Calculated properties

Calculations on Sr6SbSe4 (space group Cmcm) with r2SCAN+rVV10 yield a volume per atom of 33.0 Å³/atom.
With HSE06 hybrid DFT, we obtain for K2TiF5 (space group Immm, No. 71) a volume per atom of 17.4 Å³/atom.
With r2SCAN meta-GGA, we obtain for V6InSb (space group Pm-3) a volume per atom of 15.8 Å³/atom.
Experiment gives Zn3Ta2O8 (C2/c) a volume of 12.26 Å³/atom (diffraction). With GGA-PBEsol, we obtain for Zn3Ta2O8 (space group C2/c) a volume per atom of 12.2 Å³/atom.
With r2SCAN meta-GGA, we obtain for KYSe2 (space group P-3m1, No. 164) a volume per atom of 29.5 Å³/atom.
Calculations on Lu3ScSb4 (space group Pm-3m, No. 221) (-3% axial strain in the [111] direction) with r2SCAN meta-GGA yield a volume per atom of 27.2 Å³/atom.
Calculations on MgMn4Si8O22 (space group P1, No. 1) with r2SCAN+U yield a volume per atom of 12.0 Å³/atom.
Calculations on BiSnF5 (space group P21/c, No. 14) with r2SCAN+rVV10 yield a volume per atom of 14.9 Å³/atom.
Calculations on SrN3Br (space group P21/m, No. 11) with BEEF-vdW yield a volume per atom of 19.5 Å³/atom.
With r2SCAN meta-GGA, we obtain for Au5InGa (space group P4/mmm, No. 123) a volume per atom of 18.6 Å³/atom.
Calculations on Ca3FeAlZr2SiO12 (space group I-42d, No. 122) with r2SCAN+U yield a volume per atom of 12.3 Å³/atom.
With r2SCAN meta-GGA, we obtain for ordered Mg2.75Zn2.25Ag (space group Cmmm, No. 65) a volume per atom of 17.6 Å³/atom.